{"formula": "monoclinic GaAl₃N₃P", "sg": "Cm", "case": "biaxial ε∥ = +3%, (010) plane", "xc": "LDA", "theoretical bandgap energy [eV]": 0.00}
{"formula": "orthorhombic Ga₅AlP₆", "sg": "Pmm2", "xc": "PBEsol", "lowest zone-centre optic mode frequency (negative when imaginary) [cm⁻¹]": 71.44, "average high-frequency dielectric constant": 10.21, "directionally averaged long-wavelength refractive index": 3.195}
{"formula": "fcc Fe", "sg": "Fm-3m", "xc": "r2SCAN", "ε″ (interband, 0.5 eV)": 14, "ε″ (interband, 0.75 eV)": 18, "ε″ (interband, 1 eV)": 18, "ε″ (interband, 1.25 eV)": 20, "ε″ (interband, 1.5 eV)": 19, "ε″ (interband, 2 eV)": 16}
{"formula": "NaCl-type LiI(100)/bixbyite Gd₂O₃(110) junction", "xc": "r2SCAN+rVV10 with HSE06 band edges", "remark": "4f levels left out", "valence band step from Gd₂O₃ to LiI [eV]": 1.07, "conduction band step from Gd₂O₃ to LiI [eV]": 0.64}
{"formula": "amorphous SiCN (atomic ratio Si:C:N = 39:25:36, density 3.017 g/cm³)", "xc": "r2SCAN+rVV10", "remark": "a learned potential made the glass", "Cahill-Pohl minimum thermal conductivity at 300 K [W/(m K)]": 1.6, "Cahill-Pohl lower limit to the thermal conductivity at high T [W/(m K)]": 2.7, "longitudinal acoustic velocity [km s⁻¹]": 10.7, "shear wave velocity [km s⁻¹]": 6.19}
{"formula": "HfSi", "sg": "Cmcm", "xc": "HSE06", "atomic volume [Å³/atom]": 16.9, "experiment": "HfSi (Pnma): volume 16.97 Å³/atom (diffraction)"}
{"formula": "monoclinic As₅Te₇I", "sg": "Cm", "xc": "HSE06 with spin–orbit coupling", "intrinsic conductivity normalised by the relaxation time τ at 300 K [×10¹⁸ per Ω m s]": 5.7e-05, "intrinsic conductivity normalised by the relaxation time τ at 600 K [×10¹⁸ per Ω m s]": 0.044, "intrinsic conductivity normalised by the relaxation time τ at 900 K [×10¹⁸ per Ω m s]": 0.46}
{"formula": "trigonal Ge₃Sn₃S₄Se₂", "sg": "P3m1", "xc": "PBEsol", "atomic volume [Å³/atom]": 22.2}
{"formula": "MgLiVO4", "sg": "Cmcm", "xc": "MS0", "atomic volume [Å³/atom]": 10.7, "experiment": "volume 10.80 Å³/atom (293 K, diffraction)"}
{"formula": "triclinic Co₂PdPtNi₅", "sg": "P-1", "case": "P-1-type order, 100% pairs of dissimilar atoms", "xc": "PBEsol", "remark": "doubtful: it relaxed to a cell whose proportions differ from the given one's by over 8%", "atomic volume [Å³/atom]": 11.5}
{"formula": "TcRu", "sg": "P-6m2", "xc": "r2SCAN", "abs(CQ) for Ru [MHz]": 26.3, "Ru NQR frequency ν_NQR (highest line) [MHz]": 7.89}
{"formula": "monoclinic YHf₃Zr₂N₆", "sg": "C2/m", "xc": "r2SCAN", "Fermi-level density of states [per eV per atom]": 0.26}
{"formula": "orthorhombic Pb₂CdSSe₂", "sg": "Imm2", "xc": "r2SCAN+SOC", "remark": "doubtful: it includes the strain energy of another functional's geometry", "formation enthalpy [eV per atom]": -0.58}
{"formula": "tetragonal Ba₂In₂O₅", "sg": "I-42m", "xc": "r2SCAN", "remark": "signs depend on the cell's orientation", "e14 [C/m²]": 0.97, "e36 [C/m²]": 0.84}
{"formula": "NpBr3F", "sg": "Ima2", "xc": "r2SCAN+rVV10", "effective mass of electrons [mₑ]": 11.00}
{"formula": "tetragonal Nb₂VRu", "sg": "P4/mmm", "xc": "r2SCAN", "volume-specific absorption cross-section σ_abs/V of a small sphere in H₂O (400–700 nm) [μm²/μm³]": 10, "volume-specific absorption cross-section σ_abs/V of a small sphere in H₂O (700–1350 nm) [μm²/μm³]": 3.6}
{"formula": "monoclinic LiTlCaO₃", "sg": "P2₁/m", "xc": "r2SCAN with spin–orbit coupling", "VB spin splitting [meV]": 0.00, "k-linear spin-splitting coefficient of the valence band [eV Å]": 0.00, "conduction-band spin splitting [meV]": 0.00, "conduction-band spin-splitting coefficient α [eV Å]": 0.00}
{"formula": "monoclinic ReSeTe", "sg": "Pm", "xc": "r2SCAN+D3(BJ)", "lowest zone-centre optic mode frequency (negative when imaginary) [cm⁻¹]": 98.58}
{"formula": "trigonal Eu₂H₃Cl", "sg": "P-3m1", "case": "neutral Cl vacancy (V_Cl), 24-atom simulation cell", "xc": "PBEsol", "average outward displacement of the defect's nearest neighbors [Å]": -0.010, "largest displacement of a host atom [Å]": 0.035}
{"formula": "CdHg2Zn3S6", "sg": "Pmm2", "xc": "r2SCAN", "lowest zone-centre optic mode frequency (negative when imaginary) [cm⁻¹]": 19.80, "lattice thermal conductivity (κxx + κyy + κzz)/3 at 300 K [W/(m K)]": 1.766, "κl,avg (300 K, no isotope scattering) [W/(m K)]": 1.808}
{"formula": "orthorhombic Fr₂PdTe₂", "sg": "Immm", "xc": "r2SCAN+rVV10", "theoretical bandgap energy [eV]": 0.92}
{"formula": "trigonal AgCuNpCl₆", "sg": "P-31c", "xc": "r2SCAN+U+rVV10", "magnetic moment at the Np site [Bohr magnetons]": 2.89}
{"formula": "rhombohedral Li₂MnGeCl₆", "sg": "R3", "xc": "HSE06", "largest unsigned sphere-projected magnetic moment among manganese sites [Bohr magnetons]": 4.49}
{"formula": "t-ZrO₂(101) covered by tetragonal KN₃(100)", "xc": "r2SCAN+rVV10", "separation work [J/m²]": 0.756, "minimum atom–atom distance between film and substrate [Å]": 2.32, "interface dipole potential step ΔV [eV]": -1.33}
{"formula": "rhombohedral InGeTe", "sg": "R-3m", "case": "2D slab, 2-layer slab", "xc": "r2SCAN+D3(BJ)", "energy of cleavage [J/m²]": 0.27}
{"formula": "orthorhombic ZrTa₂Ge₂Si₄", "sg": "C222", "xc": "MACE-MPA-0 (machine-learned potential)", "remark": "without LO-TO splitting", "top zone-centre optical mode [cm⁻¹]": 349}
{"formula": "monoclinic Y₈RhCu₂", "sg": "C2/m", "xc": "r2SCAN", "distance between the nearest yttrium and copper atoms [Å]": 2.73, "distance between the nearest yttrium and rhodium atoms [Å]": 2.89}
{"formula": "rhombohedral Al₅N₂P₂Sb", "sg": "R3m", "xc": "AM05", "remark": "doubtful", "electronic DOS in a window of about ±0.2 eV centered on the Fermi energy [states/eV per atom]": 0.209}
{"formula": "V5CrRu2", "sg": "I4/mmm", "xc": "r2SCAN", "abs(CQ) for Ru [MHz]": 30.5, "Ru NQR frequency ν_NQR (highest line) [MHz]": 9.14}
{"formula": "SrCa2TeO6", "sg": "R-3", "xc": "r2SCAN+D4", "remark": "without LO-TO splitting", "top zone-centre optical mode [cm⁻¹]": 719}
{"formula": "triclinic C₁₄H₂₁NO₃Si", "sg": "P-1", "xc": "r2SCAN+rVV10", "mh* (12° from a) [mₑ]": 6.6, "hole effective mass at 11° from the normal to the ac plane [mₑ]": 13, "hole band mass in a direction inclined at 2° to [001] [mₑ]": 28}
{"formula": "interface between Mg₃Pt and a-HfO₂", "xc": "r2SCAN with HSE06 band edges", "remark": "a learned potential made the glass; doubtful", "p-type Schottky barrier [eV]": 4.56}